{"formula": "AgCd2InSe4", "sg": "I-42m", "xc": "r2SCAN+rVV10", "vibrational entropy S_vib at T = 50 K [J/(mol K)]": 73.6, "vibrational entropy S_vib at T = 100 K [J/(mol K)]": 156.8, "vibrational entropy S_vib at T = 200 K [J/(mol K)]": 274.4, "vibrational entropy S_vib at T = 298 K [J/(mol K)]": 349.6, "vibrational entropy S_vib at T = 600 K [J/(mol K)]": 486.4, "vibrational entropy S_vib at T = 1000 K [J/(mol K)]": 587.2}
{"formula": "F₁₁PrZr₂", "sg": "Ibam", "xc": "r2SCAN", "vibrational entropy S_vib at T = 50 K [J/(mol K)]": 31, "vibrational entropy S_vib at T = 100 K [J/(mol K)]": 102, "vibrational entropy S_vib at T = 200 K [J/(mol K)]": 242, "vibrational entropy S_vib at T = 298 K [J/(mol K)]": 351, "vibrational entropy S_vib at T = 600 K [J/(mol K)]": 574, "vibrational entropy S_vib at T = 1000 K [J/(mol K)]": 748}
{"formula": "Bi2Ge2Te5", "sg": "R3m", "xc": "r2SCAN+rVV10", "vibrational entropy S_vib at T = 50 K [J/(mol K)]": 86.4, "vibrational entropy S_vib at T = 100 K [J/(mol K)]": 199.8, "vibrational entropy S_vib at T = 200 K [J/(mol K)]": 342.0, "vibrational entropy S_vib at T = 298 K [J/(mol K)]": 428.4, "vibrational entropy S_vib at T = 600 K [J/(mol K)]": 584.1, "vibrational entropy S_vib at T = 1000 K [J/(mol K)]": 698.4, "experimental value": "Bi2Ge2Te5 (P-3m1): standard entropy 453.5 J/(mol K) (polycrystal, 298 K, EMF of concentration cells)"}
{"formula": "Ge₂O₆Sn", "sg": "C2/c", "xc": "r2SCAN", "vibrational entropy S_vib at T = 50 K [J/(mol K)]": 12.6, "vibrational entropy S_vib at T = 100 K [J/(mol K)]": 44.1, "vibrational entropy S_vib at T = 200 K [J/(mol K)]": 111.6, "vibrational entropy S_vib at T = 298 K [J/(mol K)]": 168.3, "vibrational entropy S_vib at T = 600 K [J/(mol K)]": 297.0, "vibrational entropy S_vib at T = 1000 K [J/(mol K)]": 404.1}
{"formula": "YZr2F11", "sg": "Ibam", "xc": "r2SCAN", "vibrational entropy S_vib at T = 50 K [J/(mol K)]": 27, "vibrational entropy S_vib at T = 100 K [J/(mol K)]": 92, "vibrational entropy S_vib at T = 200 K [J/(mol K)]": 228, "vibrational entropy S_vib at T = 298 K [J/(mol K)]": 337, "vibrational entropy S_vib at T = 600 K [J/(mol K)]": 559, "vibrational entropy S_vib at T = 1000 K [J/(mol K)]": 732}
{"formula": "3R-MoSe₂", "xc": "r2SCAN+rVV10", "vibrational entropy S_vib at T = 50 K [J/(mol K)]": 6.6, "vibrational entropy S_vib at T = 100 K [J/(mol K)]": 24.6, "vibrational entropy S_vib at T = 200 K [J/(mol K)]": 60.3, "vibrational entropy S_vib at T = 298 K [J/(mol K)]": 86.4, "vibrational entropy S_vib at T = 600 K [J/(mol K)]": 136.2, "vibrational entropy S_vib at T = 1000 K [J/(mol K)]": 174.0, "experimental value": "MoSe2 (P63/mmc): standard entropy 89.1 J/(mol K) (298.15 K, low-temperature heat capacity)"}
{"formula": "AsCrO₆Ti", "sg": "P3̄1c", "xc": "r2SCAN+U", "vibrational entropy S_vib at T = 50 K [J/(mol K)]": 2.7, "vibrational entropy S_vib at T = 100 K [J/(mol K)]": 18.9, "vibrational entropy S_vib at T = 200 K [J/(mol K)]": 71.1, "vibrational entropy S_vib at T = 298 K [J/(mol K)]": 125.1, "vibrational entropy S_vib at T = 600 K [J/(mol K)]": 252.9, "vibrational entropy S_vib at T = 1000 K [J/(mol K)]": 360.9}
{"formula": "AgSO4·H2O", "sg": "P-1", "xc": "r2SCAN+rVV10", "vibrational entropy S_vib at T = 50 K [J/(mol K)]": 17.1, "vibrational entropy S_vib at T = 100 K [J/(mol K)]": 48.6, "vibrational entropy S_vib at T = 200 K [J/(mol K)]": 105.3, "vibrational entropy S_vib at T = 298 K [J/(mol K)]": 152.1, "vibrational entropy S_vib at T = 600 K [J/(mol K)]": 260.1, "vibrational entropy S_vib at T = 1000 K [J/(mol K)]": 356.4}
{"formula": "AgCuHgSnTe₄", "sg": "I4̄", "xc": "r2SCAN+rVV10", "vibrational entropy S_vib at T = 50 K [J/(mol K)]": 85.6, "vibrational entropy S_vib at T = 100 K [J/(mol K)]": 179.2, "vibrational entropy S_vib at T = 200 K [J/(mol K)]": 302.4, "vibrational entropy S_vib at T = 298 K [J/(mol K)]": 378.4, "vibrational entropy S_vib at T = 600 K [J/(mol K)]": 516.0, "vibrational entropy S_vib at T = 1000 K [J/(mol K)]": 617.6}
{"formula": "MnZrO3", "sg": "R3c", "xc": "r2SCAN+U", "vibrational entropy S_vib at T = 50 K [J/(mol K)]": 5.0, "vibrational entropy S_vib at T = 100 K [J/(mol K)]": 23.0, "vibrational entropy S_vib at T = 200 K [J/(mol K)]": 65.5, "vibrational entropy S_vib at T = 298 K [J/(mol K)]": 102.0, "vibrational entropy S_vib at T = 600 K [J/(mol K)]": 179.0, "vibrational entropy S_vib at T = 1000 K [J/(mol K)]": 240.0}
{"formula": "Ba3MgSi2O8", "sg": "P-3", "xc": "r2SCAN", "vibrational entropy S_vib at T = 50 K [J/(mol K)]": 31, "vibrational entropy S_vib at T = 100 K [J/(mol K)]": 95, "vibrational entropy S_vib at T = 200 K [J/(mol K)]": 214, "vibrational entropy S_vib at T = 298 K [J/(mol K)]": 309, "vibrational entropy S_vib at T = 600 K [J/(mol K)]": 514, "vibrational entropy S_vib at T = 1000 K [J/(mol K)]": 682}
{"formula": "BaCoNb₂O₈", "sg": "P1̄", "xc": "r2SCAN+U", "vibrational entropy S_vib at T = 50 K [J/(mol K)]": 28, "vibrational entropy S_vib at T = 100 K [J/(mol K)]": 76, "vibrational entropy S_vib at T = 200 K [J/(mol K)]": 172, "vibrational entropy S_vib at T = 298 K [J/(mol K)]": 252, "vibrational entropy S_vib at T = 600 K [J/(mol K)]": 428, "vibrational entropy S_vib at T = 1000 K [J/(mol K)]": 574}
{"formula": "ordered Hf₀.₇₅Ti₀.₂₅N", "sg": "R3̄m", "xc": "r2SCAN", "vibrational entropy S_vib at T = 50 K [J/(mol K)]": 2.6, "vibrational entropy S_vib at T = 100 K [J/(mol K)]": 11.2, "vibrational entropy S_vib at T = 200 K [J/(mol K)]": 28.2, "vibrational entropy S_vib at T = 298 K [J/(mol K)]": 42.4, "vibrational entropy S_vib at T = 600 K [J/(mol K)]": 72.8, "vibrational entropy S_vib at T = 1000 K [J/(mol K)]": 97.2}
{"formula": "MgO₆V₂", "sg": "C2/c", "xc": "r2SCAN", "vibrational entropy S_vib at T = 50 K [J/(mol K)]": 12.6, "vibrational entropy S_vib at T = 100 K [J/(mol K)]": 42.3, "vibrational entropy S_vib at T = 200 K [J/(mol K)]": 110.7, "vibrational entropy S_vib at T = 298 K [J/(mol K)]": 168.3, "vibrational entropy S_vib at T = 600 K [J/(mol K)]": 297.0, "vibrational entropy S_vib at T = 1000 K [J/(mol K)]": 403.2, "experimental value": "MgO6V2 (C2/m): standard entropy 161 J/(mol K) (298 K)"}
{"formula": "Y3Bi5O12", "sg": "I-43m", "xc": "r2SCAN", "vibrational entropy S_vib at T = 50 K [J/(mol K)]": 56, "vibrational entropy S_vib at T = 100 K [J/(mol K)]": 162, "vibrational entropy S_vib at T = 200 K [J/(mol K)]": 356, "vibrational entropy S_vib at T = 298 K [J/(mol K)]": 508, "vibrational entropy S_vib at T = 600 K [J/(mol K)]": 820, "vibrational entropy S_vib at T = 1000 K [J/(mol K)]": 1068}
{"formula": "MoRu₇", "sg": "P6̄m2", "xc": "r2SCAN", "vibrational entropy S_vib at T = 50 K [J/(mol K)]": 8.8, "vibrational entropy S_vib at T = 100 K [J/(mol K)]": 55.2, "vibrational entropy S_vib at T = 200 K [J/(mol K)]": 155.2, "vibrational entropy S_vib at T = 298 K [J/(mol K)]": 225.6, "vibrational entropy S_vib at T = 600 K [J/(mol K)]": 360.0, "vibrational entropy S_vib at T = 1000 K [J/(mol K)]": 460.8}
{"formula": "Na₂PdS₂", "sg": "Cmc2₁", "xc": "r2SCAN", "vibrational entropy S_vib at T = 50 K [J/(mol K)]": 14.5, "vibrational entropy S_vib at T = 100 K [J/(mol K)]": 50.5, "vibrational entropy S_vib at T = 200 K [J/(mol K)]": 114.0, "vibrational entropy S_vib at T = 298 K [J/(mol K)]": 158.5, "vibrational entropy S_vib at T = 600 K [J/(mol K)]": 242.0, "vibrational entropy S_vib at T = 1000 K [J/(mol K)]": 305.0}
{"formula": "Ba3HfZr2O9", "sg": "P-3m1", "xc": "r2SCAN", "vibrational entropy S_vib at T = 50 K [J/(mol K)]": 34, "vibrational entropy S_vib at T = 100 K [J/(mol K)]": 117, "vibrational entropy S_vib at T = 200 K [J/(mol K)]": 268, "vibrational entropy S_vib at T = 298 K [J/(mol K)]": 384, "vibrational entropy S_vib at T = 600 K [J/(mol K)]": 621, "vibrational entropy S_vib at T = 1000 K [J/(mol K)]": 806}
{"formula": "Cu₂HgS₂SnTe₂", "sg": "C2", "xc": "r2SCAN+rVV10", "vibrational entropy S_vib at T = 50 K [J/(mol K)]": 60.8, "vibrational entropy S_vib at T = 100 K [J/(mol K)]": 138.4, "vibrational entropy S_vib at T = 200 K [J/(mol K)]": 249.6, "vibrational entropy S_vib at T = 298 K [J/(mol K)]": 323.2, "vibrational entropy S_vib at T = 600 K [J/(mol K)]": 459.2, "vibrational entropy S_vib at T = 1000 K [J/(mol K)]": 560.0}
{"formula": "Al₂Cl₈Eu", "sg": "P2/c", "xc": "r2SCAN+rVV10", "vibrational entropy S_vib at T = 50 K [J/(mol K)]": 60, "vibrational entropy S_vib at T = 100 K [J/(mol K)]": 153, "vibrational entropy S_vib at T = 200 K [J/(mol K)]": 289, "vibrational entropy S_vib at T = 298 K [J/(mol K)]": 383, "vibrational entropy S_vib at T = 600 K [J/(mol K)]": 564, "vibrational entropy S_vib at T = 1000 K [J/(mol K)]": 702}
{"formula": "CsGdMnSe₃", "sg": "Cmcm", "xc": "r2SCAN+rVV10", "vibrational entropy S_vib at T = 50 K [J/(mol K)]": 44.4, "vibrational entropy S_vib at T = 100 K [J/(mol K)]": 108.6, "vibrational entropy S_vib at T = 200 K [J/(mol K)]": 197.4, "vibrational entropy S_vib at T = 298 K [J/(mol K)]": 253.8, "vibrational entropy S_vib at T = 600 K [J/(mol K)]": 356.4, "vibrational entropy S_vib at T = 1000 K [J/(mol K)]": 432.6}
{"formula": "NaS₂Tb", "sg": "R3̄m", "xc": "r2SCAN", "vibrational entropy S_vib at T = 50 K [J/(mol K)]": 12.0, "vibrational entropy S_vib at T = 100 K [J/(mol K)]": 40.8, "vibrational entropy S_vib at T = 200 K [J/(mol K)]": 92.4, "vibrational entropy S_vib at T = 298 K [J/(mol K)]": 128.4, "vibrational entropy S_vib at T = 600 K [J/(mol K)]": 195.6, "vibrational entropy S_vib at T = 1000 K [J/(mol K)]": 246.0}
{"formula": "Ga8As7P", "sg": "F-43m", "xc": "r2SCAN", "vibrational entropy S_vib at T = 50 K [J/(mol K)]": 51, "vibrational entropy S_vib at T = 100 K [J/(mol K)]": 162, "vibrational entropy S_vib at T = 200 K [J/(mol K)]": 360, "vibrational entropy S_vib at T = 298 K [J/(mol K)]": 501, "vibrational entropy S_vib at T = 600 K [J/(mol K)]": 768, "vibrational entropy S_vib at T = 1000 K [J/(mol K)]": 970}
{"formula": "Cu₂InO₄", "sg": "I4₁/a", "xc": "r2SCAN", "vibrational entropy S_vib at T = 50 K [J/(mol K)]": 7.0, "vibrational entropy S_vib at T = 100 K [J/(mol K)]": 30.8, "vibrational entropy S_vib at T = 200 K [J/(mol K)]": 85.4, "vibrational entropy S_vib at T = 298 K [J/(mol K)]": 133.7, "vibrational entropy S_vib at T = 600 K [J/(mol K)]": 238.7, "vibrational entropy S_vib at T = 1000 K [J/(mol K)]": 324.1}